We ran r2SCAN+U on quadruple perovskite CaCu3Fe4O12 (Im-3) and found that its average volume per atom is 9.9 Å3/atom.
We ran r2SCAN meta-GGA on the rhombohedral CsBrF6(14-50) surface (R-3, rhombohedral) (2 F (out of CsBrF6) termination above CsBrF4 (out of CsBrF6) and CsBrF6) and found that its outward relaxation of surface F atoms relative to the slab center is -0.04 Å.
When trigonal WPtSrO6 (P312, trigonal) (evaluated at temperature T = 600 K) is calculated with r2SCAN meta-GGA, the κ_L along a is 2.9 W/(m·K), the b-axis lattice thermal conductivity is 2.9 W/(m·K) and the lattice part of the thermal conductivity along c is 1.5 W/(m·K).
When orthorhombic IrNiHf (Cmcm, orthorhombic) is calculated with r2SCAN meta-GGA, the imaginary dielectric function ε_2 (interband only) at 3 eV is 19 and the imaginary dielectric function ε_2 (interband only) at 5 eV is 13.
When WCr (Pm-3m) is calculated with r2SCAN meta-GGA, the imaginary dielectric function ε_2 (interband only) at 3 eV is 26 and the imaginary dielectric function ε_2 (interband only) at 5 eV is 26.
When monoclinic Cu3Cd3TeS3Se2 (Cm, monoclinic) is calculated with r2SCAN meta-GGA, the average volume per atom is 23.3 Å3/atom.
We ran DFT (PBEsol) on cubic Mg4SiGeO8 (F-43m, cubic) and found that its lowest ω_opt(Γ) (< 0 if imaginary) is 196.5 cm⁻¹, its average high-frequency dielectric constant is 3.270, its isotropically averaged refractive index n(λ → ∞) is 1.808 and its Δn (n_e − n_o) is 0.000.
When monoclinic NaAgSn2F10·2H2O (C2/m, monoclinic) is calculated with HSE06 hybrid DFT, the theoretical minimum vertical gap between the valence and conduction bands is 4.28 eV and the theoretical band gap in the presence of spin-orbit coupling is 4.22 eV.
When electron carriers in tetragonal AcOBr (P4/nmm, tetragonal) is calculated with r2SCAN+SOC, the thermopower S with 1e+18 carriers/cm³ at 600 K is -500 μV/K, the thermopower S with 1e+19 carriers/cm³ at 600 K is -304 μV/K and the thermopower S with 1e+20 carriers/cm³ at 600 K is -128 μV/K.
When trigonal Y2SiCl2 (P-3m1, trigonal) (evaluated at temperature T = 600 K) is calculated with r2SCAN+rVV10, the a-axis lattice thermal conductivity of a single 100 nm grain is 4.2 W/(m·K), the grain-interior phonon thermal conductivity parallel to b at 100 nm grain size is 4.2 W/(m·K) and the κ_L ∥ c (within one 100 nm grain) is 0.44 W/(m·K).
When Ag2SO3 (P21/c) is calculated with r2SCAN meta-GGA, the ν of the strongest IR band is 963 cm⁻¹, the I_IR of the strongest band is 872 km/mol, the total infrared intensity is 2621 km/mol and the highest longitudinal-optic (LO) polar mode frequency is 1031 cm⁻¹.
When monoclinic HgBF4Cl (C2/m, monoclinic) is calculated with HSE06 hybrid DFT, the theoretical E_gap is 3.96 eV.
When tetragonal ZnCdMg2O4 (I-42m, tetragonal) is calculated with B3LYP, the E_form is -2.17 eV/atom.
We ran TASK on rhombohedral Al4CdSb4Se (R3m, rhombohedral) (+2.4% [11-20] uniaxial strain) and found that its directionally averaged hole effective mass (harmonic mean) is 0.271 mₑ.
When monoclinic CuAsO2 (C2, monoclinic) is calculated with r2SCAN meta-GGA (remark: signs depend on the cell's orientation), the ionic contribution to the electro-optic coefficient r32 is -1.69 pm/V, the ionic contribution to the electro-optic coefficient r12 is -2.16 pm/V, the ionic contribution to the electro-optic coefficient r63 is -0.63 pm/V, the ionic contribution to the electro-optic coefficient r61 is -0.01 pm/V, the ionic contribution to the electro-optic coefficient r43 is 0.54 pm/V and the ionic contribution to the electro-optic coefficient r41 is -0.18 pm/V.
We ran r2SCAN+rVV10 on MgTe2(100) (Pa-3) grown on RbCl(100) (Fm-3m) and found that its interfacial work of separation is 0.215 J/m2, its shortest film–substrate distance is 2.45 Å and its interfacial dipole shift is 1.19 eV.
When Hf2N2Se (Immm) is calculated with r2SCAN meta-GGA, the modulus of elasticity in shear is 66.1 GPa, the modulus of elasticity in tension is 170 GPa, the negative ratio of transverse to axial strain is 0.29, the volumetric mass density is 8.82 g/cm3, the bulk modulus is 133 GPa and the elastic anisotropy index Aᵁ is 1.8.
When ZrTi2Fe9 (R-3m) is calculated with r2SCAN+SOC, the MAE/V is -0.51 MJ/m³, the magnetic anisotropy ΔE is -0.058 meV per magnetic atom and the spin magnetization μ₀M is 1.27 T.
We ran r2SCAN meta-GGA on Na3Eu(CO3)3 (Ama2) and found that its average volume per atom is 12.2 Å3/atom. In the lab, it shows a volume of 12.24 Å³/atom (diffraction).
We ran r2SCAN+rVV10 on Lu2CAt2 (P-3m1) (at 300 K) and found that its κ_L along a is 4.6 W/(m·K), its b-axis lattice thermal conductivity is 4.6 W/(m·K) and its lattice part of the thermal conductivity along c is 0.78 W/(m·K).
We ran PET-MAD-S 1.6 (machine-learned potential) on TiNbSiC (P63mc) and found that its Hill-averaged shear modulus G_H is 89.98 GPa, its Hill Young's modulus E_H is 230.7 GPa, its c11 is 266.3 GPa, its c12 is 110.0 GPa, its c13 is 150.8 GPa and its c33 is 232.2 GPa.
When Ag2CuTaTe4 (P-42m) is calculated with r2SCAN+SOC, the Seebeck coefficient α at 600 K without doping is 410 μV/K and the Seebeck coefficient α at 900 K without doping is 315 μV/K.
We ran r2SCAN meta-GGA on VFe4AlSi2 (R-3m) (at 600 K) and found that its cubic-to-harmonic force ratio in percent at classical thermal displacements is 14, its Γ_4ph as a percentage of Γ_total for heat-carrying phonons is 13 and its tunnelling contribution as a percentage of thermal conductivity is 1.
We ran HSE06 hybrid DFT on NiCu3Al2 (Cmmm) and found that its density of states N(E) averaged over approximately E_F ± 0.2 eV is 0.259 states/eV per atom.
We ran r2SCAN meta-GGA on rhombohedral Al2Ga3Ag6 (R-3m, rhombohedral) and found that its Ag 4d partial density of states at the Fermi level per eV per Ag atom is 0.061, its Ga 4s partial density of states at the Fermi level per eV per Ga atom is 0.14, its Ga 4p partial density of states at the Fermi level per eV per Ga atom is 0.35 and its Al 3p partial density of states at the Fermi level per eV per Al atom is 0.35.
We ran HSE06+SOC on electrons in BiP5 (P21/m) and found that its thermopower S with 1e+18 carriers/cm³ at 600 K is -16 μV/K, its thermopower S with 1e+19 carriers/cm³ at 600 K is -21 μV/K, its thermopower S with 1e+20 carriers/cm³ at 600 K is -66 μV/K and its thermopower S with 1e+21 carriers/cm³ at 600 K is -60 μV/K.
When GeSi5C2 (Pmm2) (+3.6% uniaxial strain along [100], other dimensions held) is calculated with r2SCAN meta-GGA, the lowest ω_opt(Γ) (< 0 if imaginary) is 115.2 cm⁻¹.
We ran r2SCAN+rVV10 on ScPd3(100) (Pm-3m) grown on SrTiO3(100) (Pm-3m) (remark: this method failed a lab check: work of separation) and found that its interfacial work of separation is 2.01 J/m2.
We ran SOGGA11 on cubic PtErP (F-43m, cubic) and found that its average volume per atom is 20.7 Å3/atom.
When a neutral Cu-site vacancy (VCu) in tetragonal Cu2S (Cu-rich growth conditions) is calculated with r2SCAN meta-GGA, the unrelaxed defect formation energy is 0.32 eV.
When Y4Ir3Au (P4/mmm) is calculated with r2SCAN meta-GGA, the theoretical band gap in the presence of spin-orbit coupling is 0.00 eV.
When hexagonal Mn3TaHf2 (P6_3/mmc, hexagonal) is calculated with r2SCAN meta-GGA (remark: metallic, and in good metals electrons carry most of the heat), the B/G ratio is 1.49, the longitudinal acoustic velocity is 4.18 km/s, the shear wave velocity is 2.49 km/s, the Debye velocity is 2.75 km/s, the Debye temperature (Θ_D) is 321 K and the minimum lattice thermal conductivity κ_min is 0.78 W/(m·K).